Computed values

Q: What does LAK give for SrPdSb (P-6m2) (under uniaxial strain of +3% in the [1-100] direction)?
A: The DOS within ~0.2 eV of EF is 0.521 states/eV per atom, the mean Fermi velocity ⟨vF⟩ is 5.861 10⁵ m/s, the strain-induced change in total energy is 6.592 meV/atom and the uniaxial tensile stress (negative in compression) is 2.419 GPa.

Task: estimate the DFT-HSE06 result for Sr on Hf's site in HfO2 (Pca21) (remark: shallow levels aren't counted).
Answer: most negative thermodynamically stable charge state -2 e

Task: estimate the r2SCAN with HSE06 band edges result for O at the N position (ON) in orthorhombic ZnGeN2 (Pna21) (Wyckoff 4a, (x, y, z) = (0.1, 0.14, 0.39), μi fixed by the compound's decomposition products).
Answer: ΔEf(q = +1) with the Fermi energy at the VBM -1.45 eV, ΔEf(q = 0) with the Fermi energy at the VBM 1.78 eV and ΔEf(q = -1) with the Fermi energy at the VBM 5.47 eV

Task: estimate the DFT-r2SCAN result for MnNi14Zn (Amm2).
Answer: unsigned quadrupole coupling constant (QCC) of Zn 1.37 MHz and frequency of the uppermost Zn NQR line 0.376 MHz

Task: estimate the rVV10 result for CdSiS3 (R-3).
Answer: B0 73 GPa

Q: What does DFT-r2SCAN give for NiAuGa (Cmcm)?
A: The g(EF) is 0.40 per eV per atom.

Task: estimate the r2SCAN with HSE06 band edges result for a Sn-on-Mg antisite (SnMg) in LiNbO3-type MgSnO3 (remark: further charges may be stable).
Answer: number of unpaired electrons (q = +2) 0.00 and number of unpaired electrons (q = +1) 1

Q: What does r2SCAN+rVV10 shifted to the HSE06 gap give for Ac4N2Te2S (C2/m)?
A: The calculated E_onset − Eg is 0.50 eV, the direct absorption edge (α = 10 μm⁻¹) is 3.33 eV, the linear absorption coefficient (direct transitions, 589 nm) is 3.6 per μm and the theoretical maximum power conversion efficiency of a 0.5 μm thick solar cell from direct absorption is 17.5 %.

Q: What does DFT-r2SCAN give for a self-trapped hole in Zr3N4 (Pnma) (remark: no self-trapped carrier was found)?
A: The self-trapping energy is 0.00 eV.

Task: estimate the DFT-r2SCAN result for Ti2Co2Rh2ZnAl (P-4m2).
Answer: shortest Rh–Al bond length 2.56 Å, shortest Ti–Rh bond length 2.56 Å, shortest Ti–Co bond length 2.57 Å and shortest Co–Zn bond length 2.58 Å

Q: What does DFT-r2SCAN give for LaPtPO (P4/nmm)?
A: The La 5d orbital occupancy per atom is 1.4, the centre of gravity of the occupied La 5d states with respect to the Fermi energy is -4.27 eV, the La 4f orbital occupancy per atom is 0.2, the centre of gravity of the occupied La 4f states with respect to the Fermi energy is -3.46 eV, the Pt 5d orbital occupancy per atom is 8.7 and the centre of gravity of the occupied Pt 5d states with respect to the Fermi energy is -4.39 eV.

Task: estimate the DFT-r2SCAN result for Ba2EuPtO6 (Fm-3m).
Answer: density of states at the Fermi level with spin-orbit coupling 0.48 per eV per atom

Task: estimate the r2SCAN+rVV10 result for PbVO3Cl (Pnma) (T/K = 300).
Answer: median mean free path Λ of thermal energy carriers 3.6 nm, κ-weighted median phonon speed 2.5 km s⁻¹ and median lifetime of heat-carrying phonons 1.1 ps

Q: What does r2SCAN+rVV10 give for AgNp2I8 (C2/m)?
A: The ΔEf is -1.1 eV atom⁻¹.

Task: estimate the DFT-r2SCAN result for CaW2O7 (P21/c) (treated as non-magnetic).
Answer: V/N 13 Å3/atom

Q: What does DFT-r2SCAN give for HfZr4Ge4 (P41212)?
A: The hafnium electric field gradient (Vzz) is 6.09 ×10²¹ V/m², the Hf quadrupolar asymmetry parameter ηQ is 0.37, the unsigned quadrupole coupling constant (QCC) of Hf is 497 MHz and the frequency of the uppermost Hf NQR line is 105 MHz.

Experiment gives LiO (P63/mmc) a volume of 8.47 Å³/atom (diffraction).
Q: What does DFT-r2SCAN give for LiO (Pnma)?
A: The V/N is 8 Å3/atom.

Task: estimate the DFT (LDA) result for Se at the S position (SeS) in TiCu3S4 (P-43m) (1 in every 16 substituted).
Answer: DOS within ~0.4 eV of EF 0.706 states/eV per atom

Q: What does r2SCAN+rVV10 give for Si2O3Cl2 (R-3)?
A: The energy separation between the two highest valence bands is 0.00 eV.

Task: estimate the PBEsol ΔSCF, scaled to measurement result for SrCaBN2H (Pnma).
Answer: estimated position of the lowest-energy 4f–5d absorption of trivalent cerium 2.34 eV

Task: estimate the rVV10 result for SrBi4O6Br2 (I4/mmm).
Answer: ΔEf -1.6 eV atom⁻¹

Q: What does r2SCAN+rVV10 with HSE06 band edges give for Fm-3m MgS(100) on F-43m ZnS(110)?
A: The valence-band offset (MgS minus ZnS) is -0.339 eV and the conduction-band offset (MgS minus ZnS) is 0.0915 eV.

Q: What does HSEsol give for WC-type NbN (P-6m2) (under uniaxial strain of -3% in the [11-20] direction)?
A: The lowest ω_opt(Γ) (< 0 if imaginary) is 557.7 cm⁻¹.

Q: What does DFT-r2SCAN give for YScMg (Cmcm)?
A: The shortest Sc–Mg bond length is 3.16 Å and the shortest Y–Mg bond length is 3.27 Å.